Calculated properties

## ε-iron monosilicide (P213, #198), at 12 GPa
PET-OMat-S (machine-learned potential) results
remark: without LO-TO splitting
highest phonon wavenumber at q = 0 (without LO–TO splitting): 503 cm⁻¹
experiment: FeSi (cubic B20, P213) at ambient pressure: highest zone-centre phonon = 436 cm⁻¹ (Raman scattering)

## Tl2V3Br8 (thallium vanadium bromide) (C2/m, #12)
r2SCAN+U+rVV10 results
per-atom electron population of the occupied Tl(6s) states: 2.0
Tl 6s-band center vs. VBM (occupied states): -4.58 eV
per-atom electron population of the occupied Tl(6p) states: 0.8
per-atom electron population of the occupied V(3d) states: 3.7
V 3d-band center vs. VBM (occupied states): -0.97 eV
per-atom electron population of the occupied Br(4p) states: 5.5

## ordered Cs1.5Na0.5TcO4 (C2/m, #12)
HSE06 results
calculated minimum vertical gap between the valence and conduction bands: 1.86 eV

## KYbSiS4 (P21, #4)
revPBE+D3 results
E_f: -1.4 eV per atom